Simulation summary

DFT-r2SCAN predicts that Co₄Ni (R3̄m, no. 166) has a ΔHf of 0.02 eV per atom.

DFT-r2SCAN predicts that Al₂AsTe (P6₃/mmc, no. 194) has a ΔHf of -0.51 eV per atom.

DFT-r2SCAN gives BaZrP₂ (R3̄m, no. 166) a ΔHf of -1.36 eV per atom.

DFT-r2SCAN gives LaMg₃ (Pm3̄m, no. 221) a ΔHf of -0.03 eV per atom. As measured, LaMg3 (DO3, Fm-3m) has a formation enthalpy of -51.7 kJ/mol.

DFT-r2SCAN predicts that Ca4Ni3C5 (C2/m) (no spin) has a ΔHf of -0.23 eV per atom.

r2SCAN+rVV10 gives SnIF (Pnma, no. 62) a ΔHf of -1.47 eV per atom.

r2SCAN+rVV10 predicts that NbVO₄ (P2₁2₁2₁, no. 19) has a ΔHf of -2.83 eV per atom.

r2SCAN+rVV10 predicts that LiOH·2H₂O (P4mm, no. 99) has a ΔHf of -1.20 eV per atom.

DFT-r2SCAN gives ScZrAs₄ (Pmn2₁, no. 31) a ΔHf of -0.94 eV per atom.

r2SCAN+rVV10 predicts that ZrNBr (P4/nmm, no. 129) has a ΔHf of -1.80 eV per atom.

DFT-PBEsol gives LiAl₂ (P4/nmm, no. 129) a ΔHf of 0.01 eV per atom.

DFT-r2SCAN predicts that KAlSiS4 (I-4) has a ΔHf of -1.17 eV per atom.

r2SCAN+rVV10 predicts that Cs₆PtS₂ (P3̄m1, no. 164) has a ΔHf of -0.87 eV per atom.

DFT-r2SCAN gives NbZr₂TiN₄ (P4/mmm, no. 123) a ΔHf of -1.69 eV per atom.

DFT-PBE gives GdPdHg (P6̄2m, no. 189) a ΔHf of -0.71 eV per atom.

r2SCAN+rVV10 predicts that rutile-type PdF₂ has a ΔHf of -1.41 eV per atom. Experiment gives it a formation enthalpy of -495 kJ/mol, or -1.71 eV per atom (at 298 K, by solution calorimetry).

r2SCAN+rVV10 predicts that AcBiBr (Cmcm, no. 63) has a ΔHf of -1.56 eV per atom.

DFT-PBE gives Hf₂Ga₇ (P4/mmm, no. 123) a ΔHf of -0.31 eV per atom.

DFT-r2SCAN gives Th2Au3N2 (I4/mmm) a ΔHf of -1.12 eV per atom.

r2SCAN+rVV10 gives LiCrP₂Se₆ (C2, no. 5) a ΔHf of -0.57 eV per atom.

DFT-PBEsol gives Cs2YAcS4 (P2/m) a ΔHf of -1.88 eV per atom.

PBE+D3 predicts that Ca₃MgO₄ (Pm3̄m, no. 221) has a ΔHf of -2.87 eV per atom.

DFT-PBE predicts that Lu₄Ni (Pbcm, no. 57) has a ΔHf of -0.18 eV per atom.

DFT-r2SCAN predicts that TlCrCl3 (C2/c) has a ΔHf of -1.34 eV per atom.